Calculated properties

According to rVV10, an atomically thin sheet of ZrTl<sub>2</sub>Br<sub>6</sub> [R-3] (3L) has a cleaving energy of 0.32 J m-2.

At the PBEsol+D3(BJ) level, 2H-GaCuO<sub>2</sub> [P6<sub>3</sub>/mmc] ([0001] axis strained uniaxially by -1%) shows a calculated minimum direct band gap of 1.736 eV. Experimentally, GaCuO2 (Pna21) has an optical gap of 1.47 eV (at an unstated temperature, by diffuse reflectance, on a powder).

At the r²SCAN level, ZnIrAsO6 [P-31c] shows a DOS at the Fermi level (SOC included) of 0.12 per eV per atom.

At the r²SCAN level, Be<sub>2</sub>KB<sub>3</sub>O<sub>7</sub> [C2/c] (at 600 kelvin) shows a median speed of heat-carrying phonons along the lowest-κ direction of 2.0 km s⁻¹ and a median phonon scattering time for heat-carrying modes in the direction of poorest heat conduction of 3.0 ps.

At the r²SCAN level, ULu<sub>6</sub>O<sub>12</sub> [R-3] shows a V<sub>zz</sub>(Lu) of -24.4 ×10²¹ V/m², an asymmetry parameter of the electric field gradient at Lu of 0.37, a size of the Lu NMR quadrupolar coupling C<sub>Q</sub> of 2057 MHz, a highest Lu NQR frequency of 435 MHz, a V<sub>zz</sub>(U) of 57.3 ×10²¹ V/m² and an asymmetry parameter of the electric field gradient at U of 0.00.

At the r²SCAN level, SnPb<sub>4</sub>Se<sub>3</sub>Te<sub>2</sub> [R3m] (under biaxial strain of -0.75% in the (11-20) plane) shows a calculated band gap E<sub>g</sub> of 0.46 eV.

At the r2SCAN+rVV10 level, CsInS2 [C2/c] shows a distance to the convex hull of 0.0 meV atom⁻¹, an energy of cohesion of 3.61 eV atom⁻¹ and a mass per unit volume of 4.11 g/cc.

At the GGA-PBEsol level, substitutional Sb on the S site (Sb<sub>S</sub>) (site 1 of 2) in a sheet of ZrS<sub>2</sub>Br<sub>2</sub> (doped with 8.33% antimony) (remark: doubtful) shows a calculated width of the largest electronic gap close to E<sub>F</sub> of 0.468 eV.

According to r²SCAN, Sc<sub>5</sub>CN<sub>4</sub> [I4/m] has a Drude plasma energy ħΩ_p of 3.33 eV, a square root of the mean-square Fermi velocity of 4.16 ×10⁵ m/s, a figure of merit ρ<sub>0λ</sub> of 20.1 ×10⁻¹⁶ Ω m², a lowest Drude plasma frequency of 2.71 eV, a max. plasma freq. of 4.32 eV and a product of bulk resistivity and mean free path (ρ<sub>0λ</sub>) along the optimal axis of 11.6 ×10⁻¹⁶ Ω m².

According to rev-vdW-DF2, WTe<sub>3</sub>Se<sub>8</sub> [R-3m] (remark: without LO-TO splitting) has a highest phonon wavenumber at q = 0 (without LO–TO splitting) of 203 cm⁻¹.

At the r2SCAN+rVV10 level, C<sub>18</sub>H<sub>28</sub>CuF<sub>2</sub>N<sub>4</sub>O<sub>6</sub> [P-1] shows a C 2p orbital occupancy per atom of 2.6, a carbon 2p band centre (filled states only, valence band top at zero) of -6.01 eV, an O 2p orbital occupancy per atom of 4.8, an oxygen 2p band centre (filled states only, valence band top at zero) of -4.25 eV, a F 2p orbital occupancy per atom of 5.0 and a fluorine 2p band centre (filled states only, valence band top at zero) of -7.07 eV.

According to r2SCAN+U+rVV10, CoTeO<sub>4</sub> [P2/m] (at 300 kelvin) has a frequency below which phonons contribute 50% of κ<sub>L</sub> of 77 cm⁻¹ and a frequency below which phonons contribute 90% of κ<sub>L</sub> of 226 cm⁻¹.

According to r²SCAN, InAgMg<sub>2</sub> [P4/mmm] has a shear modulus of 17 GPa and a Young's modulus E of 45 GPa.

According to r2SCAN with HSE06 band edges, Mg on Cu's site in chalcopyrite CuInSe2 [I-42d] (in the growth that favours it most) (remark: further charges may be stable) has a formation energy with the Fermi level at midgap of 0.00 eV.

At the r2SCAN+U level, Zr<sub>2</sub>NiO<sub>5</sub> [C2/c] shows an atomic volume of 10.4 Å³ per atom.

At the r²SCAN level, CuAgOTe [P4/nmm] shows an average Ag Bader charge of 0.18 e, an average Cu Bader charge of 1.13 e, an average O Bader charge of -1.12 e and an average Te Bader charge of -0.20 e.